Computed values

C12H10N2Te2 (P1, #1), P = 4.5 GPa
functional: LDA
theoretical smallest direct gap: 1.075 eV

GaAl2P2Sb (I-4m2), at 3 GPa
functional: DD-RSH-CAM
theoretical smallest direct gap: 1.709 eV

GaN (P42/mnm), at 4 GPa
functional: GW (G0W0@HSE06)
theoretical smallest direct gap: 3.739 eV
experimental value: GaN (wurtzite, P63mc) at ambient pressure: band gap 3.5 eV

caesium nitrite (Cm, #8)
functional: r²SCAN
theoretical smallest direct gap: 3.130 eV